Simulation summary

With r2SCAN meta-GGA, we obtain for Bi2Cd3O6 (P-1) a mass density of 7.87 g cm⁻³, an energy relative to competing phases of 94 meV/atom and a cohesive energy (E_coh) of 3.44 eV/atom.
Calculations on Mn4Li5O10 (C2, No. 5) with r²SCAN+U yield an E_form of -2.1 eV/atom.
Calculations on 6H-SiC (+0.8% uniaxial strain along [0001]) with GGA-PBEsol yield a lowest zone-center optical phonon frequency (negative if imaginary) of 139.3 1/cm, an average lattice thermal conductivity at room temperature of 343.7 W/mK, a lattice contribution to the thermal conductivity normal to the c axis at room temperature of 390.9 W/mK, a c-axis lattice thermal conductivity at room temperature of 249.3 W/mK and a κ_l,avg (300 K, no isotope scattering) of 387.4 W/mK. Experiment gives unstrained SiC (6H, P63mc) a thermal conductivity of 4.9 W/(cm K) (300 K), a thermal conductivity of 4.9 W/(cm K) (in the basal plane, 298 K) and a thermal conductivity of 273 W/(m K) (single crystal, along c, 300 K, semi-insulating).
With r²SCAN+rVV10, we obtain for Cd2LiAsI2 (I-4m2, No. 119) a Fröhlich coupling constant for electrons of 0.78, a binding energy of the large electron polaron of 14.8 meV, an average energy of the polar LO modes of 19 meV and a static dielectric constant ε_0 in the Fröhlich polaron model of 8.5.
With r²SCAN+rVV10, we obtain for Be2Li3I7 (Cmce, No. 64) a highest value of the Brillouin figure n⁷p²/(ρv) of 732 10⁻⁹ m² s/kg, a pressure coefficient of the mean refractive index of 65.06 10⁻³ per GPa, a maximum stress-optic constant C of 16.09 per TPa and a max. AOFM for longitudinal acoustic waves of 130.96 10⁻¹⁵ s³/kg.
With r2SCAN meta-GGA, we obtain for LiCr(CO3)2 (R-3) (element: Li) an E_hull after complete Li extraction of 120 meV/atom.
With G0W0 with spin-orbit coupling, we obtain for K2BaSiTe4 (I-42m) a computed electronic band gap of 2.4 eV.
Calculations on rocksalt SnAs with r2SCAN meta-GGA yield a logarithmic average phonon frequency ω_log in r2SCAN of 13.6 meV, a λ_L (clean limit, r2SCAN) of 28 nm, a clean-limit coherence length (r2SCAN) of 833 nm, a r2SCAN superconducting gap anisotropy on the Fermi surface of 27 % and an electron–phonon coupling constant times mean square phonon energy in r2SCAN of 115 meV².
With GGA-PBEsol, we obtain for AlIn2As3 (I-4m2, No. 119) a computed electronic band gap of 0.3 eV.
With r2SCAN meta-GGA, we obtain for ReTiSi (P-62m, No. 189) a computed electronic band gap of 0.0 eV.
With r²SCAN+rVV10, we obtain for SnCaRb2Po4 (P2/m, No. 10) an E_form of -0.8 eV/atom.
With r2SCAN meta-GGA, we obtain for a (10-10)-oriented film of Nb2TaN3 (about 7 Å thick ({11-20} on the underlying hexagonal axes), with As for the outermost N) a DOS near E_F (about ±0.2 eV) of 0.469 states/eV per atom.
Calculations on CsAg2F5 (C2/c) with r²SCAN+rVV10 yield a volume per atom of 18 Å³ per atom.
Calculations on Ti2LaNaO6 (R32, No. 155) with r2SCAN meta-GGA yield a magnetization M of 0.0 Bohr magnetons per atom.
Calculations on rock-salt CdS (Fm-3m) with HSEsol yield a computed E_g (direct) of 2.91 eV, a mass density of 6.13 g cm⁻³ and an energy relative to competing phases of 103 meV/atom. Measurements on CdS (P63mc) find a band gap of 2.42 eV and a density of 4.87 g/cm³.
Calculations on MgH5S3O11F3 (P1, No. 1) with DD-r²SCANH yield a computed electronic band gap of 11.1 eV.
With HSEsol, we obtain for LaYCl3 (C2/m) a magnetization M of 0.0 Bohr magnetons per atom.
With GGA-PBEsol, we obtain for Bi2Mg2Ba (P-3m1, No. 164) a direction-averaged hole mass m_h (harmonic mean) of 0.113 m₀.
Calculations on Pd3Ba (R-3m, No. 166) with r2SCAN meta-GGA (remark: the magnetic order is undecided) yield a largest atomic magnetic moment of 0.11 μ_B, a magnetization of 0.04 T, a Fermi-level spin polarization magnitude of 12 % and an energetic preference for ferromagnetism over the lowest-lying alternative ordering of 1 meV per magnetic atom.
With r²SCAN+rVV10, we obtain for TiMgO (P3m1, No. 156) a mass density of 3.96 g cm⁻³, a cohesive energy (E_coh) of 5.10 eV/atom and a N(E_F) of 0.193 per eV per atom.
With r²SCAN+rVV10, at 0 K, by one route, we obtain for LaAs2 (P1) a spontaneous electric polarisation (P_s) of 34.6 μC cm⁻².
With r²SCAN+U, we obtain for RbCrHfF7 (C2/m) an E_form of -3.5 eV/atom.
With r²SCAN+U, we obtain for NiZnLiF6 (Cmmm, No. 65) a mass density of 4.24 g cm⁻³.
With GGA-PBEsol, we obtain for matlockite-type SrFI a Voigt–Reuss–Hill shear modulus of 14.29 GPa, a VRH-averaged elastic modulus E of 34.49 GPa, an elastic stiffness constant C11 of 66.26 GPa, an elastic stiffness constant C12 of 12.78 GPa and an elastic stiffness constant C13 of 13.91 GPa.
With r2SCAN meta-GGA, we obtain for LaScB2O6 (R-3c, No. 167) a mass density of 4.24 g cm⁻³ and a cohesive energy (E_coh) of 7.04 eV/atom.
With r2SCAN meta-GGA, we obtain for breithauptite (NiSb) (remark: without LO-TO splitting) an ω_max(Γ) of 258 1/cm.
With r²SCAN+U, we obtain for LiNi4O4F (C2/m) a largest atomic magnetic moment of 1.66 μ_B, a magnetization of 0.00 T and an energetic preference for ferromagnetism over the lowest-lying alternative ordering of -84 meV per magnetic atom.
With r2SCAN meta-GGA, we obtain for MgP4 (P2_1/c, No. 14) a mass density of 2.49 g cm⁻³, an energy relative to competing phases of -111 meV/atom and a cohesive energy (E_coh) of 3.45 eV/atom. As measured, it has a density of 2.56 g/cm³ (CdP4 type, powder, directly measured density).
With r2SCAN meta-GGA, we obtain for Ag2InAu (P4/mmm) a DOS near E_F (about ±0.2 eV) of 0.273 states/eV per atom, an average v_F of 12.40 10⁵ m/s, a Drude plasma energy ħω_p averaged over directions of 8.487 eV, a bare in-plane plasma frequency ω_p,ab of 8.727 eV, a free-carrier plasma energy in the c direction of 7.986 eV and a product of resistivity and electron mean free path, averaged over directions of 9.444 10⁻¹⁶ Ω m².
With r2SCAN meta-GGA, we obtain for Nb2Ti3ZnO12 (Cmmm, No. 65) an E_form of -2.9 eV/atom.
With r²SCAN+rVV10, we obtain for Li2SeCl6 (P-31m, No. 162) a volume per atom of 21 Å³ per atom.
Calculations on UPd2Ga3 (P6/mmm) with r2SCAN meta-GGA yield a mass density of 10.37 g cm⁻³, an energy relative to competing phases of -15 meV/atom, a cohesive energy (E_coh) of 4.30 eV/atom and a N(E_F) of 0.41 per eV per atom.